Calculated properties

| Formula | Symmetry | Case | Functional | Remark | Highest optical phonon frequency at Γ [cm^-1] | measured |
|---|---|---|---|---|---|---|
| Na4RaP2 | R-3m | - | DFT-HSE06 | without LO-TO splitting | 240 | - |
| alpha-As2Te3 | C2/m | +2% (001) biaxial strain | rVV10 | without LO-TO splitting | 180 | unstrained As2Te3 (alpha, monoclinic, C2/m): highest zone-centre phonon 200 cm⁻¹ (powder, 300 K, Raman spectroscopy) |
| Ga5P3Sb2 | R3m | +2% (11-20) biaxial strain | PET-OMat-S (machine-learned potential) | without LO-TO splitting | 333 | - |
| PtSSe | C2/m | -1.2% (100) biaxial strain | HSE06+D3(BJ) | without LO-TO splitting | 361 | - |